Computed values

As3 Ga2 In2 P1 (P3m1) (under an applied pressure of 6 GPa) was studied in GGA-PBEsol (remark: without LO-TO splitting), where its top zone-centre optical mode equals 350 cm-1. Au1 Cu1 Pd1 Sn1 (I-4m2) was studied in r²SCAN (remark: without LO-TO splitting), where its top zone-centre optical mode equals 162 cm-1. Experiment gives LaCuO2 (R-3m) a highest zone-centre phonon of 652 cm⁻¹ (3-layer polytype, powder, Raman). Within revPBE+D3, 3R-LaCuO2 (remark: without LO-TO splitting) is found to have a top zone-centre optical mode of 631 cm-1. wurtzite magnesium selenide (ε_biax = -1.5% in the (10-10) plane) was studied in PET-OMat-S (machine-learned potential) (remark: without LO-TO splitting), where its top zone-centre optical mode equals 285 cm-1. C6 Si5 Sn1 (P3m1) was studied in PET-OMAD-S (machine-learned potential) (remark: without LO-TO splitting), where its top zone-centre optical mode equals 903 cm-1. Ba3 F2 O5 Y2 (I4/mmm) was studied in r²SCAN (remark: has imaginary modes; without LO-TO splitting), where its top zone-centre optical mode equals 661 cm-1. Ga2 Nb1 V2 (C2/m) was studied in GGA-PBEsol (remark: without LO-TO splitting), where its top zone-centre optical mode equals 284 cm-1. Ag1 Cd1 In1 S3 (Cm) was studied in r2SCAN+rVV10 (remark: without LO-TO splitting), where its top zone-centre optical mode equals 340 cm-1. Mg3WN3 (Cmcm) was studied in GGA-PBEsol (remark: without LO-TO splitting), where its top zone-centre optical mode equals 798 cm-1. Within r2SCAN+D3(BJ), C6H13ClN2 (Cmc21) (remark: without LO-TO splitting) is found to have a top zone-centre optical mode of 3155 cm-1. Experimentally, unstrained BaTiO3 (R3m) has a highest zone-centre phonon of 522 cm⁻¹ (single crystal, Raman scattering). rhombohedral BTO (+1.5% strain applied along the [11-20] axis) was studied in GGA-PBEsol (remark: without LO-TO splitting), where its top zone-centre optical mode equals 515 cm-1. In1 Sb1 Sn1 (F-43m) was studied in r²SCAN (remark: without LO-TO splitting), where its top zone-centre optical mode equals 99 cm-1. In the lab, unstrained NaCoO2 (alpha, three-layer hexagonal cell, R-3m) shows a highest zone-centre phonon of 586.4 cm⁻¹ (powder, 300 K, Raman). O3-type sodium cobalt oxide (ε_biax = -1% in the (0001) plane) was studied in GGA-PBEsol (remark: without LO-TO splitting), where its top zone-centre optical mode equals 586 cm-1. Within r²SCAN, Ga3N2As (P3m1) (-2% biaxial strain in the (10-10) plane) (remark: without LO-TO splitting) is found to have a top zone-centre optical mode of 672 cm-1. Sr2Au (Pnnm) was studied in GGA-PBEsol (remark: without LO-TO splitting), where its top zone-centre optical mode equals 131 cm-1. Within rVV10, InGaSSe (P63mc) (+2.25% shear strain between [1-100] and [0001]) (remark: without LO-TO splitting) is found to have a top zone-centre optical mode of 286 cm-1.